Calculated properties

- ordered BeSe0.75S0.25 [P-43m]: PET-OMAD-S (machine-learned potential) average linear thermal expansion coefficient at room temperature 6.804 ppm/K, average Grüneisen parameter at room temperature 0.817, C_P(T = 300 K) 38.98 J/(mol K), entropy at 298.15 K 40.52 J/(mol K)
- zincblende AlP: PET-OMAD-S (machine-learned potential) average linear thermal expansion coefficient at room temperature 2.759 ppm/K, average Grüneisen parameter at room temperature 0.409, C_P(T = 300 K) 41.46 J/(mol K), entropy at 298.15 K 43.14 J/(mol K); vs measured: linear thermal expansion coefficient = 4.5 10⁻⁶/K (zinc blende), heat capacity = 42 J/(mol K) (298 K), standard entropy = 47.3 J/(mol K) (zincblende, 298.15 K)
- B2 AuZn [Pm-3m]: GGA-PBEsol average linear thermal expansion coefficient at room temperature 20.90 ppm/K, average Grüneisen parameter at room temperature 3.425, C_P(T = 300 K) 52.10 J/(mol K), entropy at 298.15 K 93.82 J/(mol K); vs measured: linear thermal expansion coefficient = 19.9 10⁻⁶/K (298 K), heat capacity = 52.6 J/(mol K) (298 K)
- ordered Hf0.25Ti0.75C [Pm-3m]: GGA-PBEsol average linear thermal expansion coefficient at room temperature 5.854 ppm/K, average Grüneisen parameter at room temperature 1.630, C_P(T = 300 K) 35.78 J/(mol K), entropy at 298.15 K 28.48 J/(mol K)
- B2 YZn: PET-OMAD-S (machine-learned potential) average linear thermal expansion coefficient at room temperature 13.29 ppm/K, average Grüneisen parameter at room temperature 1.278, C_P(T = 300 K) 49.36 J/(mol K), entropy at 298.15 K 84.86 J/(mol K)
- NaCl-type KBr: GGA-PBEsol average linear thermal expansion coefficient at room temperature 40.24 ppm/K, average Grüneisen parameter at room temperature 1.616, C_P(T = 300 K) 51.92 J/(mol K), entropy at 298.15 K 96.42 J/(mol K); vs measured: linear thermal expansion coefficient = 43 10⁻⁶/K (293 to 333 K), Grüneisen parameter = 1.45, heat capacity = 52.51 J/(mol K) (298 K), standard entropy = 95.9 J/(mol K) (cubic, 298 K)
- KI [Fm-3m]: GGA-PBE average linear thermal expansion coefficient at room temperature 44.96 ppm/K, average Grüneisen parameter at room temperature 1.625, C_P(T = 300 K) 52.60 J/(mol K), entropy at 298.15 K 109.82 J/(mol K); vs measured: linear thermal expansion coefficient = 42.6 10⁻⁶/K (313 K), Grüneisen parameter = 1.63 (298.15 K, thermodynamic), heat capacity = 52.93 J/(mol K) (298 K), standard entropy = 25.2 cal/(mol K) (298 K)
- fcc Al: GGA-PBE average linear thermal expansion coefficient at room temperature 20.50 ppm/K, average Grüneisen parameter at room temperature 2.081, C_P(T = 300 K) 23.98 J/(mol K), entropy at 298.15 K 27.47 J/(mol K); vs measured: linear thermal expansion coefficient = 23.6 10⁻⁶/K (wrought), Grüneisen parameter = 2.13 (at normal volume (V/V0 = 1)), heat capacity = 24.6 J/(mol K) (298 K), standard entropy = 28.3 J/(mol K) (298.15 K, evaluated compilation)
- BN [F-43m], under an applied pressure of 20 GPa: GGA-PBE average linear thermal expansion coefficient at room temperature 1.321 ppm/K, average Grüneisen parameter at room temperature 0.789, C_P(T = 300 K) 15.224 J/(mol K), entropy at 298.15 K 6.210 J/(mol K); vs measured: BN (cubic, F-43m) at ambient pressure: linear thermal expansion coefficient = 1.15 10⁻⁶/K (298 K); BN (zincblende, F-43m) at ambient pressure: heat capacity = 14.9 J/(mol K) (300 K); BN (α, hexagonal, P63/mmc) at ambient pressure: standard entropy = 15 J/(mol K)
- NbMo [Pm-3m]: GGA-PBEsol average linear thermal expansion coefficient at room temperature 5.557 ppm/K, average Grüneisen parameter at room temperature 1.621, C_P(T = 300 K) 47.58 J/(mol K), entropy at 298.15 K 58.36 J/(mol K)
- β-NiAl: PET-OMAD-S (machine-learned potential) average linear thermal expansion coefficient at room temperature 14.29 ppm/K, average Grüneisen parameter at room temperature 2.108, C_P(T = 300 K) 45.96 J/(mol K), entropy at 298.15 K 52.82 J/(mol K); vs measured: linear thermal expansion coefficient = 15.3 10⁻⁶/K (mean up to 1000 C), heat capacity = 45.9 J/(mol K) (300 K), standard entropy = 54.1 J/(mol K) (cubic, 298 K)
- rocksalt NaI: GGA-PBEsol average linear thermal expansion coefficient at room temperature 42.50 ppm/K, average Grüneisen parameter at room temperature 1.766, C_P(T = 300 K) 52.26 J/(mol K), entropy at 298.15 K 97.80 J/(mol K); vs measured: linear thermal expansion coefficient = 44.7 10⁻⁶/K (cubic, single crystal), Grüneisen parameter = 1.71 (NaCl structure, from thermal data), heat capacity = 52.09 J/(mol K) (298 K), standard entropy = 98.53 J/(mol K) (298 K)
- Zr2VB6 [R-3m]: PET-OMAD-S (machine-learned potential) average linear thermal expansion coefficient at room temperature 5.793 ppm/K, average Grüneisen parameter at room temperature 1.462, C_P(T = 300 K) 145.17 J/(mol K), entropy at 298.15 K 108.18 J/(mol K)
- Li2MgAg3 [P-3m1]: PET-OMAD-S (machine-learned potential) average linear thermal expansion coefficient at room temperature 29.12 ppm/K, average Grüneisen parameter at room temperature 2.018, C_P(T = 300 K) 143.88 J/(mol K), entropy at 298.15 K 214.20 J/(mol K)
- VW3 [Fm-3m]: GGA-PBEsol average linear thermal expansion coefficient at room temperature 4.675 ppm/K, average Grüneisen parameter at room temperature 1.603, C_P(T = 300 K) 94.40 J/(mol K), entropy at 298.15 K 118.92 J/(mol K)
- B3 BeS: GGA-PBEsol average linear thermal expansion coefficient at room temperature 5.758 ppm/K, average Grüneisen parameter at room temperature 0.798, C_P(T = 300 K) 36.10 J/(mol K), entropy at 298.15 K 30.18 J/(mol K); vs measured: heat capacity = 34 J/(mol K) (298 K), standard entropy = 34 J/(mol K) (cubic)
- rocksalt CsCl: GGA-PBEsol average linear thermal expansion coefficient at room temperature 36.33 ppm/K, average Grüneisen parameter at room temperature 1.625, C_P(T = 300 K) 51.82 J/(mol K), entropy at 298.15 K 104.66 J/(mol K); vs measured: CsCl (CsCl structure, Pm-3m): Grüneisen parameter = 2.06 (high-temperature limit); CsCl (Pm-3m): linear thermal expansion coefficient = 55.5 10⁻⁶/K (298 to 573 K, thermomechanical analyser); CsCl (bcc, Pm-3m): heat capacity = 52.5 J/(mol K) (298 K); CsCl (cubic, Pm-3m): standard entropy = 101.2 J/(mol K) (298 K)
- fcc Zr: GGA-PBEsol average linear thermal expansion coefficient at room temperature 7.405 ppm/K, average Grüneisen parameter at room temperature 1.131, C_P(T = 300 K) 25.47 J/(mol K), entropy at 298.15 K 43.21 J/(mol K); vs measured: Zr (P63/mmc): Grüneisen parameter = 0.92 (298 K, heat capacity taken from Debye model, expansion and bulk modulus), heat capacity = 26.4 J/(mol K), standard entropy = 38.97 J/(mol K) (298 K); Zr (hcp, P63/mmc): linear thermal expansion coefficient = 5.9 10⁻⁶/K (293 to 313 K)
- delafossite CuAlO2 [R-3m]: GGA-PBEsol average linear thermal expansion coefficient at room temperature 6.351 ppm/K, average Grüneisen parameter at room temperature 1.117, C_P(T = 300 K) 71.40 J/(mol K), entropy at 298.15 K 65.64 J/(mol K); vs measured: linear thermal expansion coefficient = 11.2 10⁻⁶/K (delafossite, along a, 298 to 1273 K), standard entropy = 16 cal/(mol K) (298 K)
- fluorite-type NbH2 [Fm-3m]: GGA-PBEsol average linear thermal expansion coefficient at room temperature 4.286 ppm/K, average Grüneisen parameter at room temperature 1.196, C_P(T = 300 K) 28.848 J/(mol K), entropy at 298.15 K 33.87 J/(mol K)
- B1 NaCl: GGA-PBEsol average linear thermal expansion coefficient at room temperature 38.09 ppm/K, average Grüneisen parameter at room temperature 1.642, C_P(T = 300 K) 50.52 J/(mol K), entropy at 298.15 K 72.10 J/(mol K); vs measured: linear thermal expansion coefficient = 40.4 10⁻⁶/K (295 K, compiled room-temperature measurements), Grüneisen parameter = 1.59 (rock salt, 298 K, from expansion, bulk modulus and heat capacity), heat capacity = 51.4 J/(mol K) (granulated salt), standard entropy = 72.1 J/(mol K) (halite, 298.15 K)
- Li3Ag [Pm-3m]: GGA-PBEsol average linear thermal expansion coefficient at room temperature 34.51 ppm/K, average Grüneisen parameter at room temperature 1.246, C_P(T = 300 K) 93.16 J/(mol K), entropy at 298.15 K 117.28 J/(mol K)
- rocksalt RbCl: LDA average linear thermal expansion coefficient at room temperature 28.65 ppm/K, average Grüneisen parameter at room temperature 1.510, C_P(T = 300 K) 50.68 J/(mol K), entropy at 298.15 K 90.28 J/(mol K); vs measured: linear thermal expansion coefficient = 36 10⁻⁶/K (293 K), Grüneisen parameter = 1.44, heat capacity = 50.6 J/(mol K) (283 K), standard entropy = 95.9 J/(mol K) (B1, 298.15 K)
- cubic CdS [F-43m]: GGA-PBE average linear thermal expansion coefficient at room temperature 5.697 ppm/K, average Grüneisen parameter at room temperature 0.618, C_P(T = 300 K) 46.80 J/(mol K), entropy at 298.15 K 74.28 J/(mol K); vs measured: CdS (P63mc): Grüneisen parameter = 0.61 (298 K); CdS (hexagonal, P63mc): linear thermal expansion coefficient = 4 10⁻⁶/K (300 K); CdS (wurtzite, P63mc): heat capacity = 48.6 J/(mol K) (single crystal, 298 K), standard entropy = 71 J/(mol K) (298 K)
- rocksalt PbTe: GGA-PBEsol average linear thermal expansion coefficient at room temperature 18.71 ppm/K, C_P(T = 300 K) 51.10 J/(mol K), entropy at 298.15 K 109.10 J/(mol K); vs measured: linear thermal expansion coefficient = 19.8 10⁻⁶/K (cubic, 300 K), heat capacity = 50.5 J/(mol K) (298 K), standard entropy = 110.04 J/(mol K)
- NaCl-type RbI: PET-OMAD-S (machine-learned potential) average linear thermal expansion coefficient at room temperature 43.88 ppm/K, average Grüneisen parameter at room temperature 1.673, C_P(T = 300 K) 52.86 J/(mol K), entropy at 298.15 K 120.52 J/(mol K); vs measured: linear thermal expansion coefficient = 41.5 10⁻⁶/K (300 K), Grüneisen parameter = 1.51 (NaCl structure, 298 K, thermodynamic), heat capacity = 53.18 J/(mol K) (298 K), standard entropy = 118 J/(mol K) (cubic, 298 K)
- Mg4AgAu3 [Im-3m]: GGA-PBEsol average linear thermal expansion coefficient at room temperature 19.29 ppm/K, average Grüneisen parameter at room temperature 2.256, C_P(T = 300 K) 197.84 J/(mol K), entropy at 298.15 K 315.36 J/(mol K)
- ordered MgTe0.5Se0.5 [Cm]: PET-OMAD-S (machine-learned potential) average linear thermal expansion coefficient at room temperature 3.431 ppm/K, average Grüneisen parameter at room temperature 0.304, C_P(T = 300 K) 46.66 J/(mol K), entropy at 298.15 K 73.58 J/(mol K)
- D03 Ta3W [Fm-3m]: GGA-PBEsol average linear thermal expansion coefficient at room temperature 5.966 ppm/K, average Grüneisen parameter at room temperature 1.744, C_P(T = 300 K) 99.96 J/(mol K), entropy at 298.15 K 151.40 J/(mol K)
- rock-salt CaSe [Fm-3m], at 2 GPa: PET-OMAD-S (machine-learned potential) average linear thermal expansion coefficient at room temperature 14.67 ppm/K, average Grüneisen parameter at room temperature 1.588, C_P(T = 300 K) 48.34 J/(mol K), entropy at 298.15 K 68.10 J/(mol K); vs measured: CaSe (B1, Fm-3m) at ambient pressure: standard entropy = 69.9 J/(mol K) (298 K); CaSe (Fm-3m) at ambient pressure: heat capacity = 11.5 cal/(mol K) (298.15 K)
- rocksalt NbC [Fm-3m], under an applied pressure of 4 GPa: PET-OMAD-S (machine-learned potential) average linear thermal expansion coefficient at room temperature 9.212 ppm/K, average Grüneisen parameter at room temperature 2.749, C_P(T = 300 K) 38.26 J/(mol K), entropy at 298.15 K 39.92 J/(mol K); vs measured: NbC (Fm-3m) at ambient pressure: heat capacity = 37.32 J/(mol K) (300 K), standard entropy = 8.9 cal/(mol K) (298 K); NbC (NaCl type, Fm-3m) at ambient pressure: linear thermal expansion coefficient = 7.02 10⁻⁶/K (273 to 1273 K)
- ordered InSb0.25P0.75 [P-43m]: GGA-PBEsol average linear thermal expansion coefficient at room temperature 4.915 ppm/K, average Grüneisen parameter at room temperature 0.620, C_P(T = 300 K) 46.38 J/(mol K), entropy at 298.15 K 71.12 J/(mol K)